Calculated properties

When TaO$_{2}$ (P2$_{1}$/c, no. 14) is calculated with r²SCAN, the theoretical density is 10.10 g/cc, the cohesive energy is 7.36 eV/atom and the DOS at E$_{F}$ is 0.066 per eV per atom. When TaO2 (tetragonal, P42/mnm) is measured, the density is 10 g/cm³ (298 K).

When Ca$_{2}$ScAsO$_{6}$ (R$\bar{3}$, no. 148) is calculated with r²SCAN, the theoretical density is 4.38 g/cc and the cohesive energy is 5.68 eV/atom.

We ran r²SCAN on LiOsN$_{2}$ (P6$_{3}$/mmc, no. 194) and found that its theoretical density is 9.85 g/cc, its decomposition energy ΔE$_{d}$ (compound minus competing phases) is 233 meV per atom, its cohesive energy is 4.84 eV/atom and its DOS at E$_{F}$ is 0.28 per eV per atom.

When LaAlSi (I4$_{1}$md, no. 109) is calculated with GGA-PBE, the theoretical density is 4.69 g/cc, the decomposition energy ΔE$_{d}$ (compound minus competing phases) is -88 meV per atom, the cohesive energy is 4.76 eV/atom and the DOS at E$_{F}$ is 0.12 per eV per atom.

When Li$_{2}$SeO$_{4}$·H$_{2}$O (P1, no. 1) is calculated with r²SCAN, the theoretical density is 2.62 g/cc and the cohesive energy is 3.85 eV/atom. Measurements on Li2SeO4(H2O) (P21) find a density of 2.56 g/cm³ (298 K).

We ran r2SCAN+rVV10 on Na2Mn3Cl8 (R-3m) and found that its theoretical density is 2.70 g/cc, its decomposition energy ΔE$_{d}$ (compound minus competing phases) is 0 meV per atom and its cohesive energy is 3.59 eV/atom.

When Pb(SCN)2 (C2/c) is calculated with r2SCAN+rVV10, the theoretical density is 4.18 g/cc, the decomposition energy ΔE$_{d}$ (compound minus competing phases) is 250 meV per atom and the cohesive energy is 4.85 eV/atom. Measurements on it find a density of 3.82 g/cm³ (monoclinic).

When Ca$_{2}$Pb (Fm$\bar{3}$m, no. 225) is calculated with GGA-PBE, the theoretical density is 4.28 g/cc, the decomposition energy ΔE$_{d}$ (compound minus competing phases) is 39 meV per atom and the cohesive energy is 2.78 eV/atom.

We ran GGA-PBE on Cr4MnCoC2 (Pmc21) and found that its theoretical density is 7.56 g/cc, its cohesive energy is 5.21 eV/atom and its DOS at E$_{F}$ is 0.92 per eV per atom.

When NiGaGe (F$\bar{4}$3m, no. 216) is calculated with r²SCAN, the theoretical density is 7.51 g/cc, the decomposition energy ΔE$_{d}$ (compound minus competing phases) is 30 meV per atom, the cohesive energy is 4.06 eV/atom and the DOS at E$_{F}$ is 0.33 per eV per atom.

When CsHI2 (I4/mcm) is calculated with rev-vdW-DF2, the theoretical density is 3.95 g/cc and the decomposition energy ΔE$_{d}$ (compound minus competing phases) is 40 meV per atom.

When B1 NaBr is calculated with GGA-PBEsol, the theoretical density is 3.277 g/cc, the mean NN distance is 2.965 Å, the unit-cell parameter a is 5.930 Å and the ⟨d$_{NN}$⟩ (Br site, 6-fold coordination) is 2.965 Å. As measured, it has a density of 3.21 g/cm³ (cubic, 293 K) and a = 5.97 Å (298 K).

We ran GGA-PBE on ScRuRhAl (F$\bar{4}$3m, no. 216) and found that its theoretical density is 7.61 g/cc, its decomposition energy ΔE$_{d}$ (compound minus competing phases) is 24 meV per atom, its cohesive energy is 5.83 eV/atom and its DOS at E$_{F}$ is 0.64 per eV per atom.

We ran GGA-PBE on UTc2Ga (Fm-3m) and found that its theoretical density is 12.39 g/cc, its decomposition energy ΔE$_{d}$ (compound minus competing phases) is 27 meV per atom, its cohesive energy is 5.81 eV/atom and its DOS at E$_{F}$ is 1.14 per eV per atom.

We ran r2SCAN+rVV10 on beta-SnF$_{2}$ and found that its theoretical density is 5.10 g/cc, its decomposition energy ΔE$_{d}$ (compound minus competing phases) is 8 meV per atom and its cohesive energy is 4.18 eV/atom. Measurements on SnF2 (C2/c) find a density of 4.85 g/cm³ (293 K) and a cohesive energy of 3.81 eV per atom (heats of formation).

We ran r2SCAN+rVV10 on Zr5Os (Cmcm) and found that its theoretical density is 8.25 g/cc, its decomposition energy ΔE$_{d}$ (compound minus competing phases) is 76 meV per atom, its cohesive energy is 6.54 eV/atom and its DOS at E$_{F}$ is 1.13 per eV per atom.

We ran r²SCAN on GdZrN$_{2}$ (R$\bar{3}$m, no. 166) and found that its theoretical density is 8.54 g/cc, its cohesive energy is 6.72 eV/atom and its DOS at E$_{F}$ is 0.25 per eV per atom.

We ran r²SCAN on NbSiB (Cmcm, no. 63) and found that its theoretical density is 6.22 g/cc, its decomposition energy ΔE$_{d}$ (compound minus competing phases) is 40 meV per atom, its cohesive energy is 6.37 eV/atom and its DOS at E$_{F}$ is 0.13 per eV per atom.

When Li$_{2}$TiV$_{2}$O$_{6}$ (C2/m, no. 12) is calculated with r2SCAN+U, the theoretical density is 3.96 g/cc and the decomposition energy ΔE$_{d}$ (compound minus competing phases) is 39 meV per atom.

When HfZrNi$_{2}$Si$_{2}$ (P2$_{1}$/m, no. 11) (spin-unpolarized) is calculated with GGA-PBE, the theoretical density is 8.24 g/cc, the cohesive energy is 6.11 eV/atom and the DOS at E$_{F}$ is 0.17 per eV per atom.

We ran r²SCAN on Ta$_{2}$Mo (P$\bar{3}$m1, no. 164) and found that its theoretical density is 14.76 g/cc, its cohesive energy is 7.29 eV/atom and its DOS at E$_{F}$ is 0.91 per eV per atom.

We ran r²SCAN on La3Ru (I-42m) and found that its theoretical density is 7.21 g/cc, its cohesive energy is 4.68 eV/atom and its DOS at E$_{F}$ is 1.015 per eV per atom.

When Li$_{2}$AgSb (F$\bar{4}$3m, no. 216) is calculated with r²SCAN, the theoretical density is 5.59 g/cc, the decomposition energy ΔE$_{d}$ (compound minus competing phases) is -6 meV per atom and the cohesive energy is 2.65 eV/atom.

When LiMn2Sb2 (P-4m2) is calculated with r²SCAN, the theoretical density is 4.65 g/cc, the cohesive energy is 2.85 eV/atom and the DOS at E$_{F}$ is 0.25 per eV per atom.